formula  space group  case  theory  remark  result  experiment
Ag2Bi2O2SSe  P4mm  -  SevenNet-l3i5+D3(BJ) (machine-learned potential)  -  volume 18.1 Å³/atom  -
breyite (CaSiO3)  P-1  holes  r2SCAN with spin–orbit coupling  -  Seebeck coefficient at 600 K (doping 1e+18 per cm³) 748 μV/K; Seebeck coefficient at 600 K (doping 1e+19 per cm³) 550 μV/K; Seebeck coefficient at 600 K (doping 1e+20 per cm³) 350 μV/K; Seebeck coefficient at 600 K (doping 1e+21 per cm³) 145 μV/K  -
Ag8HfNb7O24(2-1-13)  R3  -  DFT-r2SCAN  -  surface energy 0.94 J/m2  -
Ta5Mn4Ni  P4/mmm  +2% (001) biaxial strain  MACE-MPA-0 (machine-learned potential)  -  energy relative to the unstrained cell 12.67 meV/atom; mean in-plane stress, positive in tension 6.957 GPa  -
BaFe4InO7  P21  -  r2SCAN+U  -  hole mass (along b) 12 m_e; hole mass (at 19° from the normal to the ab plane) 42 m_e  -
chalcopyrite copper gallium diselenide  -  p-type carriers  HSE06 with spin–orbit coupling  -  highest power factor over relaxation time (with a coefficient of at least 100 microvolt per K, 300 K) 7.8 ×10¹⁰ W/(m K² s)  -
Sb2TeSe2  R-3m  -  DFT-HSE06  -  computed least direct gap 0.76 eV  -
2H-SnS2  P-3m1  -  DFT-HSE06  -  electronic permittivity 5.27  electronic permittivity 7.6 (in the basal plane)
SiO2 (silica)  Pbca  -  DFT-PBEsol  without LO-TO splitting  highest zone-center phonon 965 cm-1  SiO2 (P42/mnm): highest zone-centre phonon 966.2 cm⁻¹ (Raman)
YCo4Al  F-43m  -  DFT-r2SCAN  -  states at the Fermi level 1.12 per eV per atom  -
Sr3Ni4P4  Immm  -  DFT-r2SCAN  -  formation energy -0.87 eV/atom  -
PbY2ZrO6  C2  -  DFT-r2SCAN  -  volume 14.2 Å³/atom  -
Sc2MoB6  P6/mmm  -  r2SCAN+rVV10  -  density of states within about 0.2 eV of the Fermi level 0.146 states/eV per atom  -
Rb2BaNpTe4  P2/m  -  r2SCAN+rVV10  -  volume 41.5 Å³/atom  -
SrZnPF  P4/nmm  pair of Sr_Zn and Zn_Sr antisite defects, charge: 0  DFT-r2SCAN  -  energy to exchange two nearby atoms 6.43 eV  -
CsHgPaBr6  P-31c  -  r2SCAN+rVV10  -  nearest neighbours (Pa–Br) 2.71 Å; nearest neighbours (Hg–Br) 3.60 Å; nearest neighbours (Cs–Br) 4.00 Å  -
Ca3Al3Si2NbO14  P321  Ge substituting for Al, 1 in 6  DFT-r2SCAN  -  computed widest gap near the Fermi level 3.841 eV; computed gap between filled and empty levels 0.306 eV  -
BeSiAsP  Cc  -  DFT-r2SCAN  signs depend on the cell's orientation  second-harmonic coefficient (d32) 22.8 pm/V; second-harmonic coefficient (d31) -22.8 pm/V; second-harmonic coefficient (d11) 9.39 pm/V; second-harmonic coefficient (d12) -1.64 pm/V; second-harmonic coefficient (d13) -1.14 pm/V; second-harmonic coefficient (d33) 0.30 pm/V  -
Sn(100) on top of Sc-terminated ScB2(11−21) (aluminium diboride structure)  -  -  r2SCAN+rVV10  -  work of separation 1.80 J/m²; work of adhesion (at most twice the metal's surface energy) 1.19 J/m²; contact angle 0 degrees; spacing 2.02 Å  -
Si0.625Ge0.375/Ge0.96875Sn0.03125 heterojunction, coherently strained to (001)-oriented Si0.625Ge0.375  -  -  HSE06 with spin–orbit coupling  -  electron barrier from the first layer into the second 0.272 eV; hole barrier from the first layer into the second -0.726 eV; computed first layer's gap 0.990 eV; computed second layer's gap 0.537 eV  -
SnO (tin monoxide)  Pmn21  V_O  r2SCAN+rVV10 with HSE06 band edges  further charges may be stable  emission width at 300 K (electron capture at charge +1) 0.44 eV  -
InAl5N6  P31m  -  DFT (LDA)  -  volume 11.0 Å³/atom  -
Hf2ZrNiPd3As4  Pm  electrons  HSE06 with spin–orbit coupling  -  Seebeck coefficient at 600 K (doping 1e+18 per cm³) 1 μV/K; Seebeck coefficient at 600 K (doping 1e+19 per cm³) 0 μV/K; Seebeck coefficient at 600 K (doping 1e+20 per cm³) -6 μV/K; Seebeck coefficient at 600 K (doping 1e+21 per cm³) -38 μV/K  -
InAlSb2  P-4m2  -  DD-r2SCANH with spin-orbit coupling  -  excess of the least direct gap over the band gap by DD-r2SCANH 0.02 eV  -
Ti4SiN2  Cmcm  -  DFT-r2SCAN  -  formation energy -1.44 eV/atom  -
Er3Pd8Sb4  Fm-3m  -  DFT-r2SCAN  4f levels left out  computed band gap with spin-orbit coupling 0.00 eV  -
CuSCN  P63mc  -  DFT-r2SCAN  -  strongest Raman line 2197 cm-1; strongest Raman line percent of area 52; strongest Raman line efficiency 3400 ×10⁻⁹ per cm per sr; total Raman efficiency 6400 ×10⁻⁹ per cm per sr; mean electronic permittivity 4.59  -
KCaCeBr6  P-31c  -  r2SCAN+U  -  magnetisation 0.034 T  -
TlMn(BO3)2  P-1  -  r2SCAN+U  -  sizes of spin moments (with spin-orbit coupling, Mn) 3.39 μB  -
Ba2LaTaO6  R-3  Co_Ta, 1 of 4 replaced  SOGGA  -  computed widest gap near the Fermi level 0.975 eV; computed gap between filled and empty levels 0.000 eV  -
CaAs2S4  P1  -  DFT-HSE06  -  computed band gap 1.95 eV  -
RuRh4Ga5  P4/mmm  -  DFT-r2SCAN  -  resistivity times mean free path along worst axis 23.9 ×10⁻¹⁶ Ω m²  -